composition, source, unit cell volume
"Sc2O2S (P63/mmc, Z = 2)", measured, "134.3 Å³, or 13.43 Å³ per atom"
"Ru4Sn6Y (I-42m, 22 atoms per cell)", measured, "457.8 Å³, or 20.81 Å³ per atom"
"DyVO4 (I41/a, 24 atoms per cell, powder, X-ray diffraction)", measured, "286.4 Å³, or 11.93 Å³ per atom"
"Ba2Nb2TeO10 (Pbca, Z = 4, diffraction)", measured, "894.3 Å³, or 14.90 Å³ per atom"
"YbAgSn (P-6m2, 9 atoms per cell, polycrystal, Guinier powder X-ray diffraction)", measured, "216.7 Å³, or 24.08 Å³ per atom"
"CuBi2O4 (P4/ncc, 28 atoms per cell, X-ray diffraction)", measured, "421.1 Å³, or 15.04 Å³ per atom"
"FeO (R-3m, hexagonal axes, 6 atoms per cell, 10 K, diffraction)", measured, "60.31 Å³, or 10.05 Å³ per atom"
"K3Sb (cubic DO3, Fm-3m, 16 atoms per cell)", measured, "614.1 Å³, or 38.38 Å³ per atom"
"Zn13Co (C2/m, Z = 2, diffraction)", measured, "400.9 Å³, or 14.32 Å³ per atom"
"MnCrO4 (Cmcm, Z = 4, 298 K, diffraction)", measured, "308.2 Å³, or 12.84 Å³ per atom"
"Hf(CuP)2 (P-3m1, Z = 1, powder)", measured, "76.99 Å³, or 15.40 Å³ per atom"
"MgAl2O4 (spinel, Fd-3m, 56 atoms per cell, inversion 0.00)", measured, "527.6 Å³, or 9.42 Å³ per atom"
"CsPbBr3 (cubic perovskite, Pm-3m, 5 atoms per cell)", measured, "202.7 Å³, or 40.54 Å³ per atom"
"CsYCdSe3 (Cmcm, Z = 4, 153 K, diffraction)", measured, "741.8 Å³, or 30.91 Å³ per atom"
"CsLi2BS3 (Pnma, 28 atoms per cell, diffraction)", measured, "646.8 Å³, or 23.10 Å³ per atom"
"NaCl (Fm-3m, 8 atoms per cell, single crystal, equal to 2d of 200 planes)", measured, "179.3 Å³, or 22.41 Å³ per atom"
"Cs2ReCl6 (Fm-3m, 36 atoms per cell, 290 K, powder X-ray diffraction)", measured, "1079 Å³, or 29.98 Å³ per atom"
"ScN (NaCl type, Fm-3m, Z = 4)", measured, "91.43 Å³, or 11.43 Å³ per atom"
"C2H2ON3 (P21/c, Z = 4, 295 K, diffraction)", measured, "309 Å³, or 9.66 Å³ per atom"
"Zr3Al (Pm-3m, Z = 1, diffraction)", measured, "84.7 Å³, or 21.18 Å³ per atom"
"KCeS2 (delafossite, rhombohedral, R-3m, hexagonal axes, 12 atoms per cell, 0.072 K, hexagonal setting, neutron powder diffraction)", measured, "337.4 Å³, or 28.12 Å³ per atom"
"NaAgC2N2 (C2/c, Z = 4, diffraction)", measured, "422.7 Å³, or 17.61 Å³ per atom"
"Rb2GeF6 (P-3m1, Z = 1, diffraction)", measured, "140.5 Å³, or 15.61 Å³ per atom"
"Ba2SmMoO6 (I4/mmm, 20 atoms per cell, diffraction)", measured, "304.9 Å³, or 15.25 Å³ per atom"